When As1 Sb1 Te3 (C2/m) (temperature: 900, bands: hse06, carriers: holes, doping: 19) is calculated with r2SCAN's bands fitted to HSE06's (with spin-orbit coupling), the SOC-included HSE06 gap of the input bands is 0.35 eV.
We ran HSE06 on Ag2 Cd1 Ge1 S4 (I-4) and found that its calculated minimum vertical gap between the valence and conduction bands is 1.95 eV. As measured, Ag2 Cd1 Ge1 S4 (Pna21) has a band gap of 2.32 eV (UV/vis/NIR diffuse reflectance).
We ran r2SCAN with HSE06 band edges on ZrZn2 on GaN(10-10) (remark: this method failed its lab check) and found that its n-SBH is 0.76 eV and its p-SBH is 2.39 eV.
When Nb3Pt4Ga2 (C2/m) is calculated with r²SCAN, the second-order elastic constant C<sub>46</sub> is -20.4 GPa.
When Cu1 S2 Tb1 (P2<sub>1</sub>/c) is calculated with HSE06, the κ<sub>L</sub> along a at 300 K (HSE06, BTE) is 1.70 W/(m·K), the BTE-calculated LTC along the b axis at 300 K using HSE06 is 2.15 W/(m·K), the HSE06 lattice thermal conductivity κ<sub>lat</sub> in the c direction at 300 K from the phonon Boltzmann equation is 1.95 W/(m·K), the HSE06 BTE mean free path Λ<sub>50</sub> at 50% thermal conductivity accumulation at 300 K is 35.9 nm, the orientation-averaged phonon thermal conductivity at 300 K excluding phonon-isotope scattering (BTE with the HSE06 hybrid functional) is 1.94 W/(m·K) and the four-phonon scattering rate normalized to the total rate for heat-carrying phonons at 300 K (BTE at the HSE06 level) is 16.0 %.
When NaTaO3 (Cmcm) is calculated with r²SCAN, the calculated direct gap E<sub>g</sub>,dir with spin-orbit coupling included is 2.87 eV. In the lab, NaTaO3 (perovskite, Pnma) shows a band gap of 4.0 eV (powder, solid-state synthesis at 850 °C).
We ran r²SCAN on Cu1 Ge2 O7 Sr2 (P-42<sub>1</sub>m) (remark: has imaginary modes) and found that its wavenumber of the most imaginary phonon mode is -57 cm^-1, its maximum phonon frequency is 844 cm^-1 and its maximum longitudinal phonon frequency at the Gamma point is 844 cm^-1.
We ran LDA on Al1 Ir4 Ti5 (P4/mmm) and found that its average DOS within approximately ±0.2 eV of the Fermi level is 1.065 states/eV per atom.